Calculated properties

## chromium gallium carbide (Cr$_{2}$GaC) (space group P6$_{3}$/mmc, No. 194), (10$\bar{1}$1) surface plane, top layer Ga, then Cr and C
r2SCAN results
work function: 4.5 eV

## AlCu$_{2}$YSr$_{2}$O$_{7}$ (space group Ima2, No. 46)
r2SCAN and HSE06 results
maximum polar LO phonon wavenumber: 875 cm^-1

## Al$_{2}$SiTe$_{6}$ (space group C2/c, No. 15)
r2SCAN+rVV10 results
aluminum electric field gradient (V$_{zz}$): -2.29 ×10²¹ V/m²
Al quadrupolar asymmetry parameter η$_{Q}$: 0.79
magnitude of C$_{Q}$(Al): 8.10 MHz
highest NQR transition frequency for Al: 2.22 MHz
silicon electric field gradient (V$_{zz}$): -2.15 ×10²¹ V/m²
Si quadrupolar asymmetry parameter η$_{Q}$: 0.70

## WTaCa$_{2}$N$_{5}$ (space group Cmc2$_{1}$, No. 36)
r2SCAN results
m$_{e}$*[100]: 0.64 m₀
electron effective mass along [010]: 2.4 m₀
electron effective mass along [001]: 8.0 m₀

## Fe$_{5}$ZnO$_{8}$ (space group F$\bar{4}$3m, No. 216)
r2SCAN results
net spin moment: 1.0 Bohr magnetons per atom
lab value: Zn0.5Fe2.5O4 (alloy, spinel, Fd-3m): saturation moment per atom = 0.829 μB

## InAl7N8 (space group Cm), C on N's site, site 2a at 0.28 0 0.67
r2SCAN with HSE06 band edges results
full width at half maximum of the emission band at 300 K for electron capture at charge 0: 0.60 eV

## Dy2Rh3Si5 (space group Ibam)
r2SCAN results
reflectance dip wavelength: 510 nm
reflectivity at the dip wavelength: 39 %

## CdCu$_{2}$SiSeS$_{3}$ (space group Cm, No. 8)
HSE06 results
high-frequency dielectric constant: 6.35
index of refraction (n): 2.52
birefringence Δn: 0.042
R (below E$_{g}$): 0.186
electronic polarizability: 24.3 Å³ per formula unit

## gallium niobate (GaNbO$_{4}$) (space group P$\bar{1}$, No. 2)
HSE06 results
calculated bandgap: 5.1 eV

## Cs$_{2}$Np$_{2}$PO$_{4}$F$_{7}$ (space group P2$_{1}$/c, No. 14)
HSE06 results
calculated bandgap: 3.5 eV

## MgLaSi (space group P4/nmm, No. 129)
r2SCAN results
remark: metallic, and in good metals electrons carry most of the heat
Pugh's ductility index (B/G): 1.41
compressional wave velocity: 5.28 km/s
S-wave velocity V$_{S}$: 3.19 km/s
v$_{m}$: 3.53 km/s
Debye characteristic temperature: 362 K
minimum lattice contribution to the thermal conductivity: 0.77 W m⁻¹ K⁻¹

## Ca$_{3}$SbO$_{6}$ (space group R$\bar{3}$, No. 148)
r2SCAN results
calcium electric field gradient (V$_{zz}$): -1.64 ×10²¹ V/m²
Ca quadrupolar asymmetry parameter η$_{Q}$: 0.54
magnitude of C$_{Q}$(Ca): 1.62 MHz
highest NQR transition frequency for Ca: 0.336 MHz

## Mn$_{4}$NbTi (space group R3m, No. 160)
r2SCAN results
imaginary part of the interband dielectric function at 3 eV: 20
imaginary part of the interband dielectric function at 5 eV: 9.6

## Mo$_{6}$Ta$_{2}$TiZr (space group Amm2, No. 38)
r2SCAN results
volume: 17 A^3/atom

## lanthanum disilicate (La$_{2}$Si$_{2}$O$_{7}$) (space group P1, No. 1)
r2SCAN results
stiffness coefficient c$_{45}$: -2.8 GPa
stiffness coefficient c$_{46}$: -0.2 GPa
stiffness coefficient c$_{56}$: -3.9 GPa

## tetragonal cerium dicarbide
vdW-DF2 results
ΔH$_{f}$: -0.4 eV atom⁻¹
lab value: formation enthalpy = -76.21 kJ/mol (298 K, direct synthesis calorimetry)

## ω-titanium, sheared by +1.2% between the [11$\bar{2}$0] and [1$\bar{1}$00] axes
AM05 results
calculated bandgap: 0.0 eV
lab value: unstrained Ti (P63/mmc): band gap = 0 eV (a metal, no gap)

## wurtz-stannite MgCu$_{2}$SiS$_{4}$
r2SCAN results
remark: no self-trapped carrier was found
self-trapped hole (STH) binding energy: 0.00 eV

## NaK$_{3}$Rb$_{2}$O$_{2}$Te (space group Pmm2, No. 25)
PBEsol results
Debye temperature from elastic constants: 185.5 K

## Al$_{3}$CuTi$_{6}$ (space group P2$_{1}$/m, No. 11)
r2SCAN results
electronic density of states at the Fermi level N(E$_{F}$): 0.56 per eV per atom

## ScRbGeS$_{3}$ (space group P2$_{1}$/m, No. 11)
r2SCAN+rVV10 results
Ge–S nearest-neighbor distance: 2.30 Å
Sc–S nearest-neighbor distance: 2.53 Å
Rb–S nearest-neighbor distance: 3.29 Å

## AgPd$_{3}$Ca$_{2}$As$_{4}$ (space group P$\bar{4}$m2, No. 115)
r2SCAN results
stiffness coefficient c$_{11}$: 119 GPa
stiffness coefficient c$_{12}$: 69.7 GPa
stiffness coefficient c$_{13}$: 85.3 GPa
stiffness coefficient c$_{33}$: 137 GPa
stiffness coefficient c$_{44}$: 26.3 GPa
stiffness coefficient c$_{66}$: 19.3 GPa

## SnBa (space group Cmcm, No. 63), electron carriers
HSE06 with spin–orbit coupling results
maximum PF/τ at 300 K: 1.2 ×10¹⁰ W/(m K² s)
maximum PF/τ at 600 K: 7.7 ×10¹⁰ W/(m K² s)
maximum PF/τ at 900 K: 15 ×10¹⁰ W/(m K² s)

## HoNaGeO$_{4}$ (space group Pnma, No. 62), temperature: 300 K
r2SCAN results
frequency at 50% cumulative lattice thermal conductivity: 53 cm^-1
frequency at 90% cumulative lattice thermal conductivity: 130 cm^-1